Simulation summary

Calculations on Hg2FeWO6 [P-1] with r2SCAN+U yield an atomic volume of 16.5 Å3/atom.

With PBE+D3, we obtain for rock salt rubidium iodide [Fm$\bar{3}$m] an atomic volume of 52.0 Å3/atom. In experiments on it, the volume is 49.47 Å³/atom (diffraction).

Calculations on C1 Hf1 N2 Ta2 [P3m1] with r2SCAN meta-GGA yield an atomic volume of 11.1 Å3/atom.

With r2SCAN+rVV10, we obtain for Li3Ge2Cl7 [P1] an atomic volume of 21.0 Å3/atom.

Calculations on Au2 La1 Na1 Sb2 [P$\bar{6}$m2] with r2SCAN+rVV10 yield an atomic volume of 26.7 Å3/atom.

With DFT (PBE), we obtain for Cu5 Gd4 Zn3 [Pm] an atomic volume of 19.1 Å3/atom.

With PET-OMAD-S (machine-learned potential), we obtain for low quartz (silicon(IV) oxide) (P = 2 GPa) an atomic volume of 12.2 Å3/atom. Experimentally, SiO2 (P3221) at ambient pressure has a volume of 12.55 Å³/atom (diffraction).

With r2SCAN+rVV10, we obtain for Au1 Br1 I2 [P$\bar{1}$] an atomic volume of 34.7 Å3/atom.

With r2SCAN meta-GGA, we obtain for Co15 La2 Mn2 [R$\bar{3}$m] an atomic volume of 13.4 Å3/atom.

With PET-OMAD-S (machine-learned potential), we obtain for C1 Ge1 Si2 [P$\bar{4}$m2] an atomic volume of 15.0 Å3/atom.

With PET-OMat-S (machine-learned potential), we obtain for Al1 As4 Ga1 In2 [Cm] an atomic volume of 26.6 Å3/atom.

With CHGNet 0.3.0 (machine-learned potential), we obtain for Ge1 Si2 Sn1 [P$\bar{4}$m2] (ε$_{biax}$ = -1% in the (001) plane) an atomic volume of 24.7 Å3/atom.

Calculations on As1 Cs1 Ga2 S2 [P$\bar{4}$m2] with r2SCAN meta-GGA yield an atomic volume of 25.3 Å3/atom.

With DFT (PBEsol), we obtain for NaCo3Se6 [P-31m] an atomic volume of 21.4 Å3/atom.

Calculations on Nb2W2C3 [I4/mmm] with r2SCAN meta-GGA yield an atomic volume of 12.0 Å3/atom.

Calculations on Ga3 In1 N4 [P6$_{3}$mc] with r2SCAN meta-GGA yield an atomic volume of 12.3 Å3/atom.

With r2SCAN meta-GGA, we obtain for Pd3 S8 V2 [Pbam] an atomic volume of 19.3 Å3/atom.

With DFT (PBEsol), we obtain for LaPd2P2 [I4/mmm] an atomic volume of 17.1 Å3/atom.

Calculations on hcp strontium [P6$_{3}$/mmc] with DFT (PBEsol) yield an atomic volume of 52.4 Å3/atom. In the lab, Sr (Fm-3m) shows a volume of 56.32 Å³/atom (diffraction).

Calculations on TiRuIrO6 [P42nm] with r2SCAN meta-GGA yield an atomic volume of 10.6 Å3/atom.

With DFT (PBE), we obtain for beta-mercury(II) sulfide [F$\bar{4}$3m] an atomic volume of 27.0 Å3/atom. In experiments on it, the volume is 25.05 Å³/atom (diffraction).

With r2SCAN meta-GGA, we obtain for Al2 Pt1 Rh1 [P4/mmm] an atomic volume of 13.8 Å3/atom.

With CHGNet 0.3.0 (machine-learned potential), we obtain for Mn2 O1 S1 [P$\bar{6}$m2] (P = 10 GPa) (remark: doubtful: it relaxed to a cell whose proportions differ from the given one's by over 8%) an atomic volume of 12.1 Å3/atom.

Calculations on Co1 Fe1 Pt2 [Imm2] with r2SCAN+rVV10 yield an atomic volume of 13.5 Å3/atom.

With r2SCAN meta-GGA, we obtain for cubic tin monotelluride an atomic volume of 32.3 Å3/atom. In the lab, SnTe (Fm-3m) shows a volume of 31.45 Å³/atom (diffraction).

With DFT (PBE), we obtain for La3 N7 V2 [I4/mmm] an atomic volume of 13.0 Å3/atom.

Calculations on Nb [Im-3m] (at 4 GPa) with PET-OMAD-S (machine-learned potential) yield an atomic volume of 17.1 Å3/atom. In experiments on Nb (Im-3m) at ambient pressure, the volume is 18.07 Å³/atom (diffraction).

With r2SCAN+rVV10, we obtain for Cu1 In2 Li1 Se4 [I$\bar{4}$] an atomic volume of 24.9 Å3/atom.

With r2SCAN meta-GGA, we obtain for Ni2 Pt1 Zr1 [Cmcm] an atomic volume of 14.1 Å3/atom.

With DFT (PBEsol), we obtain for 3R-copper(I) gallium oxide (P = 15 GPa) an atomic volume of 10.1 Å3/atom. In the lab, CuGaO2 (R-3m) at ambient pressure shows a volume of 11.32 Å³/atom (diffraction).

Calculations on La2NH [R-3m] with r2SCAN meta-GGA yield an atomic volume of 18.5 Å3/atom.

With r2SCAN+rVV10, we obtain for indium antimony telluride (In$_{3}$SbTe$_{2}$) [P$\bar{3}$m1] an atomic volume of 28.8 Å3/atom.